Compound, Space group, System, Method, Volume [Å³/atom], experimental value
CsMgVO4, P63, -, GGA-PBE, 19, -
zinc monoselenide, -, -1.6% uniaxial strain along [001], rev-vdW-DF2, 23, unstrained ZnSe (F-43m): volume 22.76 Å³/atom (diffraction)
Ca2MnSbO6, P-1, -, r2SCAN+U+rVV10, 12, -
CsBaF3 (cesium barium fluoride), R3c, -, r²SCAN, 25, -